{"formula": "CrOsO4", "sg": "P21/c", "xc": "r²SCANh", "largest atom-resolved magnetic moment [μ_B]": 2.34, "volume magnetization μ_0M [T]": 0.00}
{"formula": "La2MgIrO6", "sg": "P21/c", "xc": "DFT (r2SCAN)", "largest atom-resolved magnetic moment [μ_B]": 0.45, "volume magnetization μ_0M [T]": 0.00, "energetic preference for ferromagnetism over the lowest-lying alternative ordering [meV per magnetic atom]": -4, "measured": "ordered moment = 0.6 μB (for Ir, new refinement of earlier neutron powder data)"}
{"formula": "LiMgTaO3", "sg": "Imm2", "xc": "r²SCAN+rVV10", "largest atom-resolved magnetic moment [μ_B]": 0.33, "volume magnetization μ_0M [T]": 0.00, "spin polarization ratio at the Fermi energy (absolute value) [%]": 0.00, "energetic preference for ferromagnetism over the lowest-lying alternative ordering [meV per magnetic atom]": -18}
{"formula": "HfCo2", "sg": "P63/mmc", "xc": "DFT (r2SCAN)", "largest atom-resolved magnetic moment [μ_B]": 1.54, "volume magnetization μ_0M [T]": 0.65, "spin polarization ratio at the Fermi energy (absolute value) [%]": 48, "energetic preference for ferromagnetism over the lowest-lying alternative ordering [meV per magnetic atom]": 11}
{"formula": "Ti2NbPt3Al2Ge", "sg": "Imm2", "xc": "DFT (r2SCAN)", "remark": "the magnetic order is undecided", "largest atom-resolved magnetic moment [μ_B]": 0.20, "volume magnetization μ_0M [T]": 0.06, "spin polarization ratio at the Fermi energy (absolute value) [%]": 48, "energetic preference for ferromagnetism over the lowest-lying alternative ordering [meV per magnetic atom]": 4}
{"formula": "Fe5Co3", "sg": "Im-3m", "xc": "DFT (r2SCAN)", "largest atom-resolved magnetic moment [μ_B]": 2.96, "volume magnetization μ_0M [T]": 2.43, "spin polarization ratio at the Fermi energy (absolute value) [%]": 9, "energetic preference for ferromagnetism over the lowest-lying alternative ordering [meV per magnetic atom]": 219}
{"formula": "CaHfO", "sg": "Cmcm", "xc": "DFT (r2SCAN)", "remark": "the magnetic order is undecided", "largest atom-resolved magnetic moment [μ_B]": 0.07, "volume magnetization μ_0M [T]": 0.01, "spin polarization ratio at the Fermi energy (absolute value) [%]": 12}
{"formula": "Lu2MnVO6", "sg": "P21/c", "xc": "r²SCAN+U", "largest atom-resolved magnetic moment [μ_B]": 4.04, "volume magnetization μ_0M [T]": 0.63, "energetic preference for ferromagnetism over the lowest-lying alternative ordering [meV per magnetic atom]": 6}
{"formula": "Sr3ZnCoO6", "sg": "R-3c", "xc": "r²SCAN+U", "remark": "the magnetic order is undecided", "largest atom-resolved magnetic moment [μ_B]": 1.01, "volume magnetization μ_0M [T]": 0.00, "energetic preference for ferromagnetism over the lowest-lying alternative ordering [meV per magnetic atom]": 0.0}
{"formula": "Ni3Mo7O20", "sg": "Cmmm", "xc": "r²SCAN+U", "largest atom-resolved magnetic moment [μ_B]": 1.67, "volume magnetization μ_0M [T]": 0.07}
{"formula": "NiCr3O6", "sg": "R3", "xc": "r²SCAN+U", "largest atom-resolved magnetic moment [μ_B]": 2.36, "volume magnetization μ_0M [T]": 0.00, "energetic preference for ferromagnetism over the lowest-lying alternative ordering [meV per magnetic atom]": -17}
{"formula": "NbCo2B", "sg": "Pnma", "xc": "DFT (r2SCAN)", "remark": "the magnetic order is undecided", "largest atom-resolved magnetic moment [μ_B]": 0.57, "volume magnetization μ_0M [T]": 0.00, "spin polarization ratio at the Fermi energy (absolute value) [%]": 0.00, "energetic preference for ferromagnetism over the lowest-lying alternative ordering [meV per magnetic atom]": -3}
{"formula": "BaW2O6", "sg": "C2/m", "xc": "r²SCAN+U", "remark": "the magnetic order is undecided", "largest atom-resolved magnetic moment [μ_B]": 0.45, "volume magnetization μ_0M [T]": 0.17, "energetic preference for ferromagnetism over the lowest-lying alternative ordering [meV per magnetic atom]": 0.0}
{"formula": "Bi3PdGe2O11", "sg": "Pnnn", "xc": "DFT (r2SCAN)", "remark": "the magnetic order is undecided", "largest atom-resolved magnetic moment [μ_B]": 0.12, "volume magnetization μ_0M [T]": 0.05, "spin polarization ratio at the Fermi energy (absolute value) [%]": 1}
{"formula": "Bi8In3Nb4MoO28", "sg": "P1", "xc": "DFT (r2SCAN)", "remark": "the magnetic order is undecided", "largest atom-resolved magnetic moment [μ_B]": 1.50, "volume magnetization μ_0M [T]": 0.06, "energetic preference for ferromagnetism over the lowest-lying alternative ordering [meV per magnetic atom]": 0.0}
{"formula": "YRuVO6", "sg": "Pmna", "xc": "DFT (r2SCAN)", "largest atom-resolved magnetic moment [μ_B]": 0.96, "volume magnetization μ_0M [T]": 0.00}